Calculated properties

According to DFT-r2SCAN, TiPH in P-6m2 has an electric field gradient (EFG) V_zz at hydrogen nuclei of -0.70 ×10²¹ V/m², a quadrupole asymmetry parameter for hydrogen of 0.00, an absolute value of the nuclear quadrupole coupling constant of hydrogen of 0.048 MHz and a highest ν_NQR(H) of 0.036 MHz.
According to DFT-r2SCAN, Ag3 Al4 Ba2 Mg1 in #115 has an imaginary part of the interband dielectric function at 3 eV of 7.8 and an imaginary part of the interband dielectric function at 5 eV of 4.1.
At the DFT-r2SCAN level, Al4 Au3 Ca2 Cu1 in #115 shows a Ca 3d PDOS at E_F (states/eV/Ca atom) of 0.45, a Cu 3d PDOS at E_F (states/eV/Cu atom) of 0.099, an Au 5d PDOS at E_F (states/eV/Au atom) of 0.091 and an Al 3p PDOS at E_F (states/eV/Al atom) of 0.52.
According to DFT-HSE06, N replacing Se next to N replacing Se in Se1 Zn1 (remark: shallow levels aren't counted) has a most positive stable charge state of 3 e and a lowest stable charge state of -2 e.
At the DFT-r2SCAN level, amorphous Fe73Cr16B11 (remark: a learned potential made the glass) shows a harmonic lattice specific heat C_V at 500 K of 0.472 kJ/(kg K) and a harmonic lattice specific heat C_V at 600 K of 0.478 kJ/(kg K).
At the DFT-r2SCAN level, In3 Pt1 Sr3 in #12 shows a Sr 4d PDOS at E_F (states/eV/Sr atom) of 0.46, a Pt 5d PDOS at E_F (states/eV/Pt atom) of 0.22, an In 5s PDOS at E_F (states/eV/In atom) of 0.040 and an In 5p PDOS at E_F (states/eV/In atom) of 0.68.
According to DFT-r2SCAN, La2YPd2 in P4/mbm has a CIE L* of 78, an a* (CIELAB colour) of 0.00, a b* value of 3 and a C*_ab of 3.
At the DFT-r2SCAN level, Cl2 Cu2 O6 Sr1 Te2 in #4 shows an average volume per atom of 17 Å3/atom.
According to r²SCAN + SOC, SnS2 in R-3m has an intrinsic conductivity normalised by the relaxation time τ at 900 K of 0.0014 ×10¹⁸ per Ω m s.
According to r²SCAN+rVV10, an orthorhombic MoP2 (111)/tetragonal AgGaS2 (101) junction (remark: this method failed a lab check: work of separation) has an interfacial work of separation of 1.16 J m⁻².
According to DFT-r2SCAN, CrGe in P213 has a log-log slope of magnetic moment versus volume of 1.73 and a K of 74.2 GPa.
At the r²SCAN+rVV10 level, a rhombohedral LaSb5O12 (10-14)/tetragonal AlGaAs2 (100) [zincblende (110)] junction shows an interfacial work of separation of 1.89 J m⁻², a shortest film–substrate distance of 1.77 angstrom and an interface dipole barrier of -0.578 eV.
At the DFT-r2SCAN level, Cd1 O2 Sr1 in #166 shows a net magnetic moment μ of 0.0 Bohr magnetons per atom.
According to DFT-r2SCAN, Li4PdPuO6 in C2 has a shortest Li–O bond length of 1.99 angstrom, a shortest Pd–O bond length of 2.04 angstrom and a shortest Pu–O bond length of 2.17 angstrom.
At the DFT-r2SCAN level, Cu5 Pt6 Zr1 in #65 shows a real part of the dielectric function at 633 nm of -2.8 and an ε_2 at 633 nm of 20.
At the DFT-r2SCAN level, amorphous Fe51Co34B15 (remark: a learned potential made the glass; this method failed its lab check) shows a vibrational contribution to the thermal conductivity at 300 K of 0.94 W/m·K.
At the DFT-r2SCAN level, As1 Cs1 F4 in #4 shows an average volume per atom of 21 Å3/atom. In experiments on it, the volume is 21.10 Å³/atom (diffraction).
At the DFT-r2SCAN level, As2 Hg1 La5 O1 in #140 shows a ρ of 7.03 g/cm3, an energy relative to competing phases of 54 meV/atom, a cohesive energy (E_coh) of 4.78 eV/atom and a density of states at the Fermi level of 0.76 per eV per atom.
At the DFT-r2SCAN level, CaRu2GeSi in I4mm (remark: metallic, and in good metals electrons carry most of the heat) shows an electronic thermal conductivity from the Wiedemann–Franz law at 300 K of 32 W/m·K, a Pugh's ductility index (B/G) of 1.83, a compressional wave velocity of 5.60 km/s, a transverse speed of sound of 3.15 km/s, a v_m of 3.51 km/s, a Debye temperature θ_D of 403 K and a minimum phonon thermal conductivity of 0.99 W/m·K.
According to DFT-HSE06, Ag2 Ga1 In1 Se1 Te3 in #1 has a calculated direct band gap of 1.094 eV.
According to DFT-r2SCAN, Ni3Pt in I4/mmm has a mean Bader charge on nickel atoms of 0.23 e and a mean Bader charge on platinum atoms of -0.69 e.
According to DFT-r2SCAN, ZnAl2SeS3 in Cm has a ρ of 3.245 g/cm3, a mean NN distance of 2.298 angstrom, an a-axis lattice constant of 7.383 angstrom, a b of 7.468 angstrom, a c-axis length of 6.553 angstrom and a β (conventional cell) of 123.5 °.
According to DFT-r2SCAN, Ca1 Cu2 Ge1 Si1 in #107 has an electric field gradient (EFG) V_zz at calcium nuclei of 0.44 ×10²¹ V/m², a quadrupole asymmetry parameter for calcium of 0.00, an absolute value of the nuclear quadrupole coupling constant of calcium of 0.439 MHz, a highest ν_NQR(Ca) of 0.094 MHz, an electric field gradient (EFG) V_zz at copper nuclei of 0.10 ×10²¹ V/m² and a quadrupole asymmetry parameter for copper of 0.16.
At the DFT-HSE06 level, Na3Hg2F8 in C2/m shows a calculated single-spin-channel band gap of 4.78 eV.
According to DFT-r2SCAN, Cu1 Mo1 O4 in #2 (temp. 300 K) has a median MFP of heat-carrying phonons of 23 nm, a median group speed of heat-conducting phonon modes of 2.9 km/s and a median relaxation time τ of the heat carriers of 7.3 ps.
According to DFT-HSE06, the H self-interstitial in H2 O2 Sr1 in #62 has an E(+1/-1) - E_VBM of 4.11 eV and an E_CBM - E(+1/-1) of 1.81 eV.
According to DFT-r2SCAN, Au3 Li1 Sn4 in #186 has an imaginary part of the interband dielectric function at 3 eV of 9.0 and an imaginary part of the interband dielectric function at 5 eV of 4.3.
At the r²SCAN+rVV10 level, the (116) surface of In2AlAs3 in I-4m2 shows a surface IP of 5.3 eV.
At the DFT-r2SCAN level, Ac1 K3 O6 Pr2 in #12 shows a shortest Pr–O bond length of 2.45 angstrom, a shortest Ac–O bond length of 2.53 angstrom and a shortest K–O bond length of 2.81 angstrom.
At the r²SCAN+rVV10 with HSE06 band edges level, a tetragonal Zr2Ni (110)/hexagonal MoSe2 (0001) stack (remark: this method failed a lab check: a barrier's change between two metals on one substrate) shows a barrier height Φ_Bn of 0.473 eV and a barrier height Φ_Bp of 0.929 eV.
At the DFT-r2SCAN level, Ga1 Mn2 O6 in #60 shows a ρ of 5.46 g/cm3, an energy relative to competing phases of 90 meV/atom and a cohesive energy (E_coh) of 4.76 eV/atom.
At the DFT-r2SCAN level, UMn2Si2 in I4/mmm shows a largest spin magnetic moment in an atom-centered sphere of 3.13 Bohr magnetons.